{"compound": "CaMgSn", "space_group": "P4/nmm", "method": "r²SCAN shifted to the HSE06 gap", "refractive index at long wavelengths": 4.14, "electronic permittivity": 17.1, "refractive index at 589 nm": 5.64, "birefringence at long wavelengths": 0.162, "birefringence at 589 nm": 1.413, "onset of direct absorption at 1 per μm [eV]": 0.51}
{"compound": "PuRhBi", "space_group": "Pnma", "method": "r²SCAN", "energy of formation [eV per atom]": -0.64}
{"compound": "La2MoTe3O12", "space_group": "Pnma", "method": "r²SCAN", "electron Frohlich coupling": 7.47, "mean longitudinal polar phonon [meV]": 46}
{"compound": "Cu2SiS3", "space_group": "Cmc21", "system": "+1% uniaxial strain along [100]", "method": "PBEsol", "lowest optical phonon at the zone centre (negative if imaginary) [cm⁻¹]": 66.74, "mean electronic relative permittivity": 9.125, "long-wavelength refractive index (mean over directions)": 3.021}
{"compound": "AuSn3Se2", "space_group": "I4/mmm", "method": "r²SCAN+rVV10", "permittivity at 633 nm (ε1)": -8.0, "permittivity at 633 nm (ε2)": 30}
{"compound": "SrGa2Al6", "space_group": "P4/mmm", "method": "r²SCAN", "permittivity at 633 nm (ε1)": -18, "permittivity at 633 nm (ε2)": 44}
{"compound": "CaAgAu2", "space_group": "Pmmn", "method": "r²SCAN", "energy of formation [eV per atom]": -0.51}
{"compound": "Ca6Pd3Pt", "space_group": "P21/m", "method": "r²SCAN", "states at the Fermi level [per eV per atom]": 0.39}
{"compound": "Sr3AuIn3Ge2", "space_group": "P31m", "system": "neutral Sr vacancy, 27-atom cell", "method": "EV93", "density of states within about 0.4 eV of the Fermi level [states/eV per atom]": 0.369}
{"compound": "PbGdCuS3", "space_group": "Cmcm", "method": "r²SCAN", "energy above hull [meV/atom]": 1, "cohesive energy [eV/atom]": 4.55, "density [g/cm³]": 6.57, "formation energy with spin-orbit coupling [eV/atom]": -1.235, "expt.": "PbGdCuS3 (phase not stated): density = 6.65 g/cm³ (calculated from lattice parameters, X-ray)"}
{"compound": "ordered Pb2SnSTe0.5Se1.5", "space_group": "Cm", "method": "PBEsol", "energy of formation [eV per atom]": -0.47}
{"compound": "ScTaSi2O8", "space_group": "I-4m2", "method": "r²SCAN", "cohesive energy with spin-orbit coupling [eV/atom]": 6.84}
{"compound": "Rb2ZnBr4", "space_group": "P21/c", "method": "r²SCAN+rVV10", "field gradient Vzz (Zn) [×10²¹ V/m²]": -0.92, "field gradient's asymmetry (Zn)": 0.18, "quadrupole coupling size (Zn) [MHz]": 2.70, "highest NQR line (Zn) [MHz]": 0.805}
{"compound": "Cu2ZnSnS4", "space_group": "I-42m", "system": "face: (0 0 1)", "method": "r²SCAN+rVV10, with faces that a learned potential relaxed and DFT didn't", "formation energy of a 5 nm particle, from slabs that a learned potential relaxed and DFT didn't [eV per atom]": -0.468}
{"compound": "1T-hafnium diselenide", "system": "+1% uniaxial strain along [0001]", "method": "PET-OMat-S+D3(BJ) (machine-learned potential)", "volume [Å³ per atom]": 24.5}
{"compound": "hexagonal indium(III) nitride", "system": "+1.5% shear strain between [1-100] and [0001]", "method": "rev-vdW-DF2", "remark": "without LO-TO splitting", "top optical phonon [cm⁻¹]": 560, "expt.": "InN (F-43m): highest zone-centre phonon = 457 cm⁻¹ (film, Raman scattering)"}
{"compound": "O-Si-N glass (36.4 at.% Si and 18.2 at.% N, balance O)", "system": "holes trapped by the film itself, mean over sites", "method": "HSE06", "remark": "this method missed its lab check in oxides; a learned potential made the glass; HSE06 spreads holes too much in silica", "vertical level above valence band (charge +2 to +1) [eV]": 3.48, "vertical level below conduction band (charge +2 to +1) [eV]": 1.89, "vertical level above valence band (charge +1 to 0) [eV]": 1.44, "vertical level below conduction band (charge +1 to 0) [eV]": 4.02}
{"compound": "Ag7TaS6", "space_group": "Pc", "method": "r²SCAN shifted to the HSE06 gap", "computed onset above band gap [eV]": 0.24, "onset of direct absorption at 10 per μm [eV]": 2.63, "direct absorption at 589 nm [per μm]": 1.4, "efficiency of an ideal solar cell 0.5 μm thick by direct absorption [%]": 22.3}
{"compound": "ordered AgAlTe1.5Se0.5", "space_group": "C2", "method": "r²SCAN+rVV10", "isochoric specific heat at 298 K [J/(g K)]": 0.256}
{"compound": "CH5ClNO3PZn", "space_group": "P21/c", "method": "r²SCAN + spin-orbit coupling", "valence spin splitting [meV]": 0.00, "valence spin splitting coefficient α [eV Å]": 0.00, "conduction spin splitting [meV]": 0.00, "conduction spin splitting coefficient α [eV Å]": 0.00}
{"compound": "Ba3ScUS6", "space_group": "R-3c", "method": "r²SCAN+rVV10", "electrons per atom (filled shells, S 3p)": 5.0, "band centre from the valence band top (filled shells, S 3p) [eV]": -3.58}
{"compound": "titanium sesquisulfide", "space_group": "C2/m", "method": "r²SCAN", "shear modulus [GPa]": 61, "Young's modulus [GPa]": 148}
{"compound": "TbNiC2", "space_group": "Amm2", "method": "r²SCAN", "superconducting gap without 4f moments [meV]": 0.39, "gap spread without 4f moments [%]": 35, "London penetration depth without 4f moments [nm]": 77, "coherence length without 4f moments [nm]": 140, "Sommerfeld coefficient with phonon enhancement [mJ/(K² mol of formula units)]": 4.1, "states of both spins at Fermi level [per eV per atom]": 0.28}
{"compound": "Ni3In", "space_group": "P63/mmc", "method": "r²SCAN", "bulk modulus [GPa]": 167}
{"compound": "BaAl4S7", "space_group": "Pmn21", "method": "r²SCAN", "spontaneous polarisation [μC/cm²]": 47.6, "switching barrier upper bound [meV/atom]": 95.7, "polar well depth upper bound [meV/atom]": 95.7, "ideal switching field upper bound [MV/cm]": 32.6, "non-polar reference's energy above the crystal [meV/atom]": 95.7}
{"compound": "Ca3AuO", "space_group": "Pm-3m", "method": "r²SCAN", "elastic constant (C11) [GPa]": 97.3, "elastic constant (C12) [GPa]": 44.0, "elastic constant (C44) [GPa]": 38.2}
{"compound": "Ti2VGa", "space_group": "P-6m2", "method": "r²SCAN", "density [g/cm³]": 5.71, "energy above competing phases [meV/atom]": 70, "cohesive energy [eV/atom]": 4.50, "states at Fermi level [per eV per atom]": 0.52}
{"compound": "LaYNb2O8", "space_group": "I-4", "method": "r²SCAN", "remark": "doubtful", "mean electron mass [electron masses]": 3.38}
{"compound": "Tb3ZrP4", "space_group": "Cmmm", "method": "HSE06", "density of states within about 0.2 eV of the Fermi level [states/eV per atom]": 0.199, "spin polarisation near the Fermi level [%]": 0.03, "largest spin moment on one atom [μB]": 6.029}
{"compound": "Pb3GeS3Se", "space_group": "R3m", "method": "r²SCAN", "mean electron mass [electron masses]": 0.19}
{"compound": "MoCu3", "space_group": "P-1", "method": "r²SCAN", "density [g/cm³]": 9.42, "energy above competing phases [meV/atom]": 36, "cohesive energy [eV/atom]": 4.29, "states at Fermi level [per eV per atom]": 0.36}
{"compound": "Sn5C4O", "space_group": "R-3m", "method": "SOGGA", "density of states within about 0.2 eV of the Fermi level [states/eV per atom]": 0.195}